Calculated properties

According to r²SCAN, CaScIn2 in P4/mmm has a CIELAB lightness L* of 79, an a* (CIELAB colour) of -4, a CIELAB b* (+ yellow, − blue) of 2 and a chroma (C*_ab) of 4.
At the r²SCAN+rVV10 level, Sr2ZnSbAs in Cmc21 shows an occupation n_3d per Zn atom of 10, a DOS-weighted average of E − E_VBM over occupied Zn 3d states of -7.34 eV, an occupation n_5s per Sb atom of 1.8, a DOS-weighted average of E − E_VBM over occupied Sb 5s states of -8.89 eV, an occupation n_5p per Sb atom of 4.8 and a DOS-weighted average of E − E_VBM over occupied Sb 5p states of -1.78 eV.
At the r²SCAN+SOC level, electrons in takedaite (calcium orthoborate) shows a thermopower S with 1e+18 carriers/cm³ at 600 K of -507 μV K⁻¹, a thermopower S with 1e+19 carriers/cm³ at 600 K of -311 μV K⁻¹ and a thermopower S with 1e+20 carriers/cm³ at 600 K of -134 μV K⁻¹.
At the r²SCAN+rVV10 level, the (110) AgGaTeS surface in I212121 (terminated by S over AgGa, from the bulk band edges) shows a surface EA of 4.6 eV.
At the r²SCAN+rVV10 level, the 189Os Mössbauer spectrum of LiOsCl6 in C2/m shows a δ(Os) relative to the ¹⁸⁹Ir source of 0.19 mm/s.
At the r²SCAN with HSE06 band edges level, a Mg-on-Si antisite in Ag2MgSiS4 in I-4 (defect formation energy minimized over growth conditions) shows an E_f(q = +2, E_F = E_VBM) of 3.04 eV, an E_f(q = +1, E_F = E_VBM) of 2.64 eV, an E_f(q = 0, E_F = E_VBM) of 2.30 eV, an E_f(q = -1, E_F = E_VBM) of 3.19 eV and an E_f(q = -2, E_F = E_VBM) of 4.59 eV.
At the r²SCAN shifted to the HSE06 gap level, DyBi2O4Br in P4/mmm (remark: 4f levels left out) shows a theoretical absorption onset relative to the band gap of 0.76 eV, an E_onset (direct absorption, α = 10/μm) of 4.31 eV, an α_direct at λ = 589 nm of 0.00 per μm and an ideal solar cell efficiency η (thickness L = 0.5 μm, direct absorption) of 3.3 %.
At the r²SCAN level, Rb10Pt9S14 in R3m shows a ρ_calc of 5.45 g cm⁻³, a ΔE vs. competing phases of 80 meV atom⁻¹ and a cohesive energy of 3.92 eV per atom.
At the HSE level, Mg3BN3 in P63/mmc (-3% biaxial strain in the (0001) plane) shows a theoretical E_g^dir of 2.966 eV, a strain energy E_s of 17.69 meV atom⁻¹ and an avg. in-plane stress (+ = tension) of -8.010 GPa.
According to r²SCAN with HSE06 band edges, Ta replacing Zr in polar orthorhombic zirconia has a free-to-bound emission linewidth at room temperature (hole capture in charge state 0) of 0.60 eV.
At the HSE06 fit to orders level, Cs2Fe2HfO3(PO4)2 in R32 (transition: Néel) shows a mean-field T_N from exchange constants fitted to magnetic orderings in HSE06 of 1277 K, a paramagnetic Curie temperature θ_p by energy-mapping analysis with HSE06 of -1320 K, a width of the magnon spectrum from mapping HSE06 energies of magnetic orders onto a spin model of 131 meV and a magnon velocity from HSE06 energy mapping of 44.8 km s⁻¹.
According to r²SCAN, Sn_Si at the WSi2(110)/Si(111) interface (2D concentration of 1.95×10¹⁴ atoms per cm²) (remark: an idealized interface; this method failed its lab check) has an electron Schottky barrier height of 0.16 eV and a hole Schottky barrier height of 0.62 eV.
According to HSE, rock-salt manganese telluride in Fm-3m has a theoretical band-gap energy of 0.9 eV. In the lab, MnTe (P63/mmc) shows a band gap of 1.27 eV.
According to r²SCAN, Ba3In5 in Cmcm has a maximum ρλ over the transport axes of 77.9 ×10⁻¹⁶ Ω m².
According to r²SCAN+rVV10, a random alloy of Cu2HgSnTeS3 in I-42m has a ΔH_f of -0.3 eV per atom.
At the r²SCAN+rVV10 level, TiAl3(112) with a Ba3SnO(110) overlayer shows a work of separation per unit area of 0.867 J/m2, a shortest film–substrate distance of 3.14 Å and a contact potential difference V_CPD of -2.41 eV.
At the HSE12s level, TiTa4Co5 in P4/mmm shows a theoretical band-gap energy of 0.0 eV.
At the r²SCAN level, a (101) slab of rammelsbergite (nickel diarsenide) (terminated by As over Ni) shows an outward shift δz of outer As atoms with respect to mid-slab of -0.18 Å.
According to r²SCAN, YPt2AlSi in P4/nmm has a reflectivity (450 nm) of 35 %, a reflectivity (550 nm) of 51 %, a reflectivity (633 nm) of 57 % and a reflectivity (650 nm) of 59 %.
According to r²SCAN+SOC, Sr4As2O in I4/mmm has an undoped a-axis Seebeck coefficient at 900 K of -489 μV K⁻¹ and an undoped thermopower at 900 K with ∇T along c of -359 μV K⁻¹.
At the GGA-PBEsol level, Ag2HgPbS2Te2 in Fmm2 shows an atomic volume of 29 Å^3/atom.
According to r²SCAN+rVV10 with HSE06 band edges, the cubic CdS(111)A/GaAs(111)B heterojunction, lattice match 3 (remark: not checked against measurements) has a valence band offset of CdS with respect to GaAs of -1.82 eV and a conduction band offset of CdS with respect to GaAs of -1.01 eV.
According to r²SCAN, TaFeRuIn in F-43m has a bulk modulus of 172 GPa.
At the r²SCAN+U and HSE06 level, monoclinic double perovskite Sr2NiTeO6 shows a frequency ω of the strongest infrared-active mode of 648 cm-1, an IR intensity of the most intense mode of 932 km/mol, a total IR intensity of 6523 km/mol and a largest ω_LO among the polar modes of 755 cm-1.
According to r²SCAN+rVV10, potassium phthalimide in P21/c has a layer thickness between outermost atomic planes of 13.67 Å, a basal spacing of the crystal of 13.45 Å and a shortest interatomic distance between layers of 2.29 Å.
At the r²SCANh level, a neutral Te vacancy in Al2SiTe in I-42d (Te-rich) shows a defect formation enthalpy ΔH_f of 4.1 eV.
At the HISS+SOC level, LaPdSi in P-6m2 (+2.4% uniaxial deformation along [1-100]) shows an atomic volume of 23 Å^3/atom.
According to r²SCAN+rVV10, SiO2(001) (I-42d) with an AlGaN2(010) [wurtzite (10-10)] overlayer has a shortest film–substrate distance of 1.79 Å.
According to SCAN, a sheet of SnSeTe has a work function Φ of 5.5 eV.
At the r²SCAN+rVV10 level, RbMo2O2F9 in P2/c shows a main component V_zz of the EFG tensor at Rb of -0.77 ×10²¹ V/m², an EFG asymmetry (Rb) of 0.06, a Rb quadrupolar coupling constant C_Q (absolute value) of 2.49 MHz, a max. NQR freq. (Rb) of 1.24 MHz, a main component V_zz of the EFG tensor at Mo of -1.40 ×10²¹ V/m² and an EFG asymmetry (Mo) of 0.94.
According to r²SCAN, BaScPt2Al in I-4m2 has an orbital-resolved DOS at E_F for Ba 5d (eV⁻¹ per Ba atom) of 0.66, an orbital-resolved DOS at E_F for Sc 3d (eV⁻¹ per Sc atom) of 0.82, an orbital-resolved DOS at E_F for Pt 5d (eV⁻¹ per Pt atom) of 0.21 and an orbital-resolved DOS at E_F for Al 3p (eV⁻¹ per Al atom) of 0.75.
At the rMS-RPBEl level, LaTa2Sn2 in I4/mmm shows a ΔH_f of -0.3 eV per atom.